[DFT (r2SCAN)] monoclinic UMoO6 (space group P21/c, no. 14): E_above_hull = 0.0 meV/atom, cohesion energy = 6.20 eV per atom, crystallographic density D_x = 5.37 g/cm³, DFT+SOC formation energy = -2.696 eV per atom [lab value: formation enthalpy -1972 kJ/mol (at 298 K, by scanning calorimetry of its decomposition)]
[r2SCAN+rVV10] hexagonal La3CuSnSe7 (space group P63, no. 173), at T = 600 K: 50% thermal conductivity accumulation frequency at 100 nm grain size = 33 cm^-1, 90% thermal conductivity accumulation frequency at 100 nm grain size = 86 cm^-1
[hybrid DFT (HSE06)] cubic Ba2LaBiO6 (space group Fm-3m, no. 225) (remark: doubtful: it includes the strain energy of another functional's geometry): enthalpy of formation = -2.37 eV per atom
[HSE06+SOC] tetragonal CuCd2GaTe4 (space group I-42m, no. 121), n-type conduction: maximum power factor divided by relaxation time at 300 K with a Seebeck coefficient magnitude of at least 100 μV/K = 1.2 ×10¹⁰ W/(m K² s), maximum power factor divided by relaxation time at 600 K with a Seebeck coefficient magnitude of at least 100 μV/K = 11 ×10¹⁰ W/(m K² s), maximum power factor divided by relaxation time at 900 K with a Seebeck coefficient magnitude of at least 100 μV/K = 24 ×10¹⁰ W/(m K² s)
[DFT (r2SCAN)] orthorhombic CaCu2AgAl2 (space group Cmmm, no. 65): spectral reflectance R(λ) at 450 nm = 49 %, spectral reflectance R(λ) at 550 nm = 60 %, spectral reflectance R(λ) at 633 nm = 62 %, spectral reflectance R(λ) at 650 nm = 63 %
[DFT (r2SCAN)] rhombohedral CaC2 (space group R-3m, no. 166): E_above_hull = 142 meV/atom, cohesion energy = 5.86 eV per atom, crystallographic density D_x = 2.10 g/cm³ [lab value: CaC2 (I4/mmm): density 2.22 g/cm³ (specific gravity)]
[DFT (r2SCAN)] Sc5Pb3 on Cd2SeTe(110): γ_int = -0.82 J/m^2
[DFT (r2SCAN)] Sr3La4O9 (space group Cc): E_above_hull = 38 meV/atom, cohesion energy = 6.30 eV per atom, crystallographic density D_x = 6.13 g/cm³
[PBEsol+U] rhombohedral Ni2ScSbO6 (space group R3, no. 146): optical dielectric constant = 4.79, phonon contribution to the static permittivity = 8.11, refractive index = 2.19, birefringence = 0.022, below-gap reflectance = 0.139, clamped-ion polarisability = 14.5 Å³ per formula unit
[PET-OMAD-S (machine-learned potential)] monoclinic Ba5Te3SSe (space group Cm, no. 8), +3.6% shear, axes [001] and [010]: lowest Γ-point phonon frequency excluding acoustic modes (imaginary reported as negative) = 43.76 cm^-1
[r2SCAN+U+rVV10] monoclinic Rb2Fe2I7 (space group Cm, no. 8): E_above_hull = 77 meV/atom, crystallographic density D_x = 3.89 g/cm³, DFT+SOC formation energy = -0.782 eV per atom
[r2SCAN with HSE06 band edges] YGa/3C-SiC(110) (remark: this method failed its lab check): n-type SBH = 0.42 eV, p-type SBH = 1.80 eV
[r2SCAN with HSE06 band edges] hexagonal MoO3 (space group P63/m, no. 176), Nb-on-Mo substitution (NbMo): number of unpaired electrons per defect of charge +2 = 1, number of unpaired electrons per defect of charge +1 = 0.00, number of unpaired electrons per defect of charge 0 = 1, number of unpaired electrons per defect of charge -1 = 0.00
[DFT (r2SCAN)] monoclinic Ba2Sr4Ca5 (space group C2/m, no. 12): average Bader volume of Ba = 48.1 Å³, average Bader volume of Sr = 44.0 Å³, average Bader volume of Ca = 61.6 Å³
[r2SCAN+rVV10] Ni2Si(001)/PtCoO2(0001) interface: separation work = 5.68 J/m^2, minimum atom–atom distance between film and substrate = 2.28 angstrom, contact potential difference Φ(Ni2Si) − Φ(PtCoO2) = -0.27 eV
[r2SCAN+U shifted to the HSE06 gap] hexagonal KMn(CO3)F (space group P-6c2, no. 188): static refractive index n(0) = 1.57, optical dielectric constant = 2.45, refractive index at 589 nm = 1.58, optical birefringence (λ → ∞) = 0.113, birefringence Δn at 589 nm = 0.119, Abbe's number = 61
[AMSET without the carriers' screening of phonons (r2SCAN's bands fitted to HSE06's, with spin-orbit coupling)] orthorhombic ZrGeTe4 (space group Cmc21, no. 36): fraction of hole scattering due to polar phonons in the pure crystal at 600 K = 93 %, ratio of the maximum p-type power factor along the best axis to the worst-axis power factor at the same carrier concentration (AMSET, 600 K) = 59.0, maximum p-type power factor along the best axis at 600 K from AMSET = 52.3 μW/(cm K²), AMSET electrical conductivity at 600 K for a hole concentration of 10¹⁹ cm⁻³ = 80 S/cm, μ_h (p = 10¹⁹ cm⁻³, 600 K, AMSET) = 50 cm²/(V s)
[DFT (r2SCAN)] Sc2SbS (space group P63/mmc), (10-10) surface: vacuum work function = 4.05 eV
[DFT (r2SCAN)] monoclinic Y6GeC2S3 (space group C2/m, no. 12): real part of the dielectric function at 633 nm = 6.6, optical dielectric constant (imaginary part, 633 nm) = 8.2
[DFT (r2SCAN)] monoclinic Cs2Cd2InAlTe6 (space group C2, no. 5): maximum directional lattice thermal conductivity at 300 K from the Boltzmann transport equation with r2SCAN = 0.33 W/(m·K)
[DFT (r2SCAN)] tetragonal Na5Tm4Si4O16F (space group I-4, no. 82): Na RMS displacement per axis at 298 K = 0.121 angstrom, Tm RMS displacement per axis at 298 K = 0.065 angstrom, Si RMS displacement per axis at 298 K = 0.063 angstrom, O RMS displacement per axis at 298 K = 0.086 angstrom, F RMS displacement per axis at 298 K = 0.097 angstrom
[DFT (PBEsol)] orthorhombic ordered Zn0.25Cd0.75Te (space group Pmm2, no. 25): enthalpy of formation = -0.38 eV per atom
[r2SCAN+SOC] ScSeS (space group P-1), holes: thermoelectric power (TEP) at 900 K with doping of 1e+18 per cubic centimetre = 670 μV K⁻¹, thermoelectric power (TEP) at 900 K with doping of 1e+19 per cubic centimetre = 482 μV K⁻¹, thermoelectric power (TEP) at 900 K with doping of 1e+20 per cubic centimetre = 287 μV K⁻¹, thermoelectric power (TEP) at 900 K with doping of 1e+21 per cubic centimetre = 115 μV K⁻¹
[r2SCAN+U] triclinic Mn3OF5 (space group P1, no. 1): Mn 3d electron count per atom (filled states) = 5.0, mean energy of the filled manganese 3d states measured from the Fermi level = -3.33 eV, O 2p electron count per atom (filled states) = 5.1, mean energy of the filled oxygen 2p states measured from the Fermi level = -3.59 eV, F 2p electron count per atom (filled states) = 5.7, mean energy of the filled fluorine 2p states measured from the Fermi level = -5.62 eV